Simulation summary

2H-stannic sulfide, +0.8% biaxial strain parallel to (0001) / MACE-MPA-0+D3(BJ) (machine-learned potential) / strain energy 1.588 meV atom⁻¹ / average of the two in-plane principal stresses (tension taken as positive) 1.393 GPa
HgB2S4 (I-4) / r2SCAN+rVV10 / mass per unit volume 4.87 g/cm^3 / energy above the lowest-energy combination of other phases 28 meV atom⁻¹ / cohesive energy of the solid 4.05 eV/atom
Pd2RhTe2 (Ibam, No. 72), spin-paired calculation / r2SCAN / mass per unit volume 9.73 g/cm^3 / cohesive energy of the solid 4.02 eV/atom / electronic density of states at the Fermi level N(E_F) 0.33 per eV per atom
CoSCl (P63mc) / HSE06 / calculated E_g 2.50 eV
Mg2Al2Se5 (P21) / r2SCAN with spin-orbit coupling / valence-band-edge spin splitting calculated with r²SCAN 5 meV / α_R (VBM, r2SCAN) 0.22 eV Å / fraction of the valence-band-edge spin texture along a single axis (r2SCAN) 99 % / overall uniaxial spin fraction at the valence band maximum in r²SCAN 93 % / r²SCAN spin-splitting energy ΔE at the CBM 0.000 meV
MnSe (Cmc21), +2% uniaxial strain along [010] / MACE-MPA-0+D3(BJ) (machine-learned potential) (remark: doubtful) / strain energy 1.043 meV atom⁻¹ / σ (uniaxial, tension positive) 0.683 GPa
YLuNi2Sb2 (P-4m2, No. 115) / PET-OMAD-S (machine-learned potential) / isotropic aggregate V_S 2.543 km/s / Debye temperature from elastic constants 309.2 K
beta-TiPt / r2SCAN / absorption length at 30.4 nm (TDDFT) 6.8 nm / absorption length at 58.4 nm (TDDFT) 7.3 nm / TD-DFT reflectivity R at λ = 30.4 nm 3.18 % / TD-DFT reflectivity R at λ = 58.4 nm 12.4 %
ZrSCl (Pmmn), wavelength: 633, thickness: 10 / PBEsol / smallest eigenvalue of the plasma frequency tensor 0.54 eV / transparency bandwidth above the lowest plasmon energy 0.30 eV / reflectance R at λ = 633 nm 38 % / −Re(ε)/Im(ε) at a wavelength of 633 nm 0.00 / CIELAB L* 56 / a* value 24
SrGd2TlN (P4/mmm, No. 123) / r2SCAN / E_f -0.88 eV/atom
argentic oxide (P4/mbm, No. 127) / r2SCAN / E_f -0.13 eV/atom; vs lab value: AgO (P21/c): formation enthalpy -12 kJ/mol (at 298 K)
CuMn2F6 (Cmmm, No. 65) / r2SCAN+U / largest site-resolved magnetic moment 4.04 Bohr magnetons / magnetization 0.79 T / abs(P(E_F)) 100 % / lowest energy among non-FM spin configurations, referenced to FM 24 meV per magnetic atom
ScAl2N3 (I-4m2) / PBEsol / bulk modulus B 179 GPa
Ba2CaH6 (P-3, No. 147) / r2SCAN / E_f -0.62 eV/atom
solid solution of 5% Ge in Si grown at 700 °C and containing 10^15.4 In dopant atoms per cm³ / VASP (PBEsol) / log₁₀ of the free-hole density n_h in cm⁻³ 16.31 / E_A − E_V 0.0710 eV / dopant chemical potential relative to saturation -0.0124 eV
corundum-type diindium trioxide (R-3c, No. 167), uniaxial strain ε = +1.5% along [0001] / PBEsol / conduction-band effective mass 0.15 m₀; vs lab value: unstrained In2O3 (Ia-3): electron mass 0.3 m_e (crystalline)